Simulation summary

| Crystal | Symmetry | Case | Method | Remark | Result | experiment |
|---|---|---|---|---|---|---|
| C36 HfFe2 | - | - | HSE06 hybrid DFT | - | computed band gap Eg 0.00 eV | - |
| Nb4AuC3 | P63/mmc | - | r2SCAN meta-GGA | - | Poisson's ratio ν 0.33; calculated density 9.56 g/cm^3; bulk modulus 243 GPa | - |
| TiCu6GeSe8 | I-4m2 | phosphorus incorporated on the selenium sublattice (next to 3 Cu and 1 Ti), sublattice concentration 1/16 | HSE06 hybrid DFT | doubtful: it includes the strain energy of another functional's geometry | substitutional energy 1.55 eV | - |
| In2Se3 | Cc | - | r²SCAN+rVV10 | - | cell volume per atom 29.1 Å^3/atom | In2Se3 (R-3m): volume = 27.85 Å³/atom (diffraction) |
| Mg2GaVO6 | R3 | - | r2SCAN meta-GGA | - | heat capacity per unit mass at constant volume and 298 K 0.683 J/g·K | - |
| Pa2Se4Cl | Ima2 | - | r²SCAN+rVV10 | - | Pa 6d contribution to N(EF) in states per eV per Pa atom 0.063; Pa 5f contribution to N(EF) in states per eV per Pa atom 0.75; Se 4p contribution to N(EF) in states per eV per Se atom 0.015; Cl 3p contribution to N(EF) in states per eV per Cl atom 0.014 | - |
| Ba4As2O | I4mm | - | r²SCAN+rVV10 and r²SCAN | - | k²_max (thickness-shear mode) 4.4 %; highest e31,f under substrate clamping 0.60 C/m2; (e31,f²/ε)_max 1.9 GPa | - |
| K2PtH6 | Fm-3m | - | r2SCAN meta-GGA | - | electron effective mass mn* (density of states) 1.2 m_e; NC (300 K) 3.2e+19 per cm³; energy separation to the next conduction band 2.84 eV; mh 4.2 m_e; hole DOS mass mdh 23 m_e; effective DOS Nv (T = 300 K) 2.8e+21 per cm³ | - |
| RuIr2 | P63/mmc | - | r²SCAN+rVV10 | - | magnetization M 0.00 μ_B/atom | - |
| cuprite (Cu2O) | - | electron carriers | HSE06+SOC | - | highest power factor normalised by the relaxation time at 600 K with a Seebeck coefficient of magnitude no less than 100 microvolts per K 11 ×10¹⁰ W/(m K² s); highest power factor normalised by the relaxation time at 900 K with a Seebeck coefficient of magnitude no less than 100 microvolts per K 24 ×10¹⁰ W/(m K² s) | - |
| SrPbGeS4 | P21/m | - | r²SCAN+rVV10 shifted to the HSE06 gap | - | refractive index in the long-wavelength limit 2.52; ε_inf 6.35; n(589 nm) 2.69; long-wavelength Δn 0.096; birefringence (λ = 589 nm) 0.115; lowest photon energy with direct absorption coefficient α_dir ≥ 1 μm⁻¹ 3.10 eV | - |
| Sc2SbSe | Pmmn | - | r2SCAN meta-GGA | - | absorptive part of the interband relative permittivity at 3 eV 8.3; absorptive part of the interband relative permittivity at 5 eV 8.8 | - |
| Ti4Mo2In3C3 | C2/c | - | r2SCAN meta-GGA | - | formation energy -0.59 eV per atom | - |
| (01-1)-oriented α-Tb2Si2O7 surface | - | outermost layer O, subsurface TbO2, from the bulk band edges | r2SCAN meta-GGA | 4f levels left out | surface electron affinity (EA) 1.37 eV | - |
| Pt6Zn5Ge | Immm | - | r2SCAN meta-GGA | - | unscreened Drude plasma energy 6.75 eV; minimum unscreened ħω_p over polarizations 5.34 eV; lowest volume plasmon energy Ep 18.45 eV; −ε1/ε2 at 633 nm 0.62; αs (opaque sample) 32 %; light transmittance τv of a 10 nm layer 39 % | - |
| KCo(HCO2)3 | P6322 | - | r²SCAN+U | - | AFM ordering temperature (TN) 14 K; mean-field ordering temperature 20 K; ΘCW -20 K; energy width of the spin-wave spectrum 3.4 meV; maximum spin wave speed c_max 2.2 km/s; slowest magnon speed 1.5 km/s | - |